According to PBE, orthorhombic Re2EuB6 in Cmmm has an atomic volume of 11 A^3/atom.
According to r2SCAN+rVV10, tetragonal Co2KSe2 in I4/mmm has an atomic volume of 20 A^3/atom.
At the r2SCAN+U level, rhombohedral Mn3Li4F12 in R-3 shows an atomic volume of 10 A^3/atom.
According to MS2, GaAlPAs in R3m has an atomic volume of 21 A^3/atom.
According to r²SCAN, ZrTe in P63/mmc has an atomic volume of 24 A^3/atom. Measurements on ZrTe (P-6m2) find a volume of 23.63 Å³/atom (diffraction).
At the PBEsol level, tetragonal Pd2BaP2 in I4/mmm shows an atomic volume of 18 A^3/atom.
At the PBE level, hawleyite (cadmium(II) sulfide) (+1.5% biaxial strain in the (001) plane) shows an atomic volume of 26 A^3/atom. Measurements on unstrained CdS (F-43m) find a volume of 24.81 Å³/atom (diffraction).
According to r²SCAN, cubic UCaBa2O6 in Fm-3m has an atomic volume of 16 A^3/atom.
At the r²SCAN level, perovskite calcium zirconium sulfide in Pnma shows an atomic volume of 22 A^3/atom.
According to r2SCAN+rVV10, tetragonal gallium(I) fluoride in P4/nmm has an atomic volume of 15 A^3/atom.
At the r²SCAN level, hexagonal Al4GaW in P6322 shows an atomic volume of 15 A^3/atom.
According to r2SCAN+rVV10, trigonal Rb3Sb2Cl9 in P-3m1 has an atomic volume of 31 A^3/atom.
According to r²SCAN, SrLaCuCoO5 in P4mm has an atomic volume of 13 A^3/atom.
According to r2SCAN+rVV10, tetragonal Ca2Sb in I4/mmm has an atomic volume of 31 A^3/atom. Measurements on Ca2Sb (I4mm) find a volume of 30.04 Å³/atom (diffraction).
At the PET-OMAD-S+D3(BJ) (machine-learned potential) level, tetragonal CdSnTe2 in P-4m2 shows an atomic volume of 38 A^3/atom.
At the PBEsol level, half-Heusler BiCoZr shows an atomic volume of 19 A^3/atom.
According to r²SCAN, rhombohedral GaCaCl3 in R3c has an atomic volume of 29 A^3/atom.
At the PBEsol level, rock-salt caesium iodide shows an atomic volume of 56 A^3/atom. In the lab, CsI (Pm-3m) shows a volume of 47.62 Å³/atom (diffraction).
According to PBE, tetragonal BeOsY in P4/nmm (no spin) has an atomic volume of 18 A^3/atom.
At the r2SCAN+rVV10 level, orthorhombic NbBa2N3 in Cmc21 shows an atomic volume of 18 A^3/atom.
According to r²SCAN, cubic CdCu2Zr in Fm-3m has an atomic volume of 16 A^3/atom.
According to PBE, wurtzite zinc(II) sulfide has an atomic volume of 20 A^3/atom. In the lab, it shows a volume of 19.81 Å³/atom (diffraction).
At the EAM (force field) level, B2 AgMg (at 2.5 GPa) shows an atomic volume of 19 A^3/atom. As measured, AgMg (Pm-3m) at ambient pressure has a volume of 18.16 Å³/atom (diffraction).
According to r²SCAN, Li2MgGa2 in R-3m has an atomic volume of 16 A^3/atom.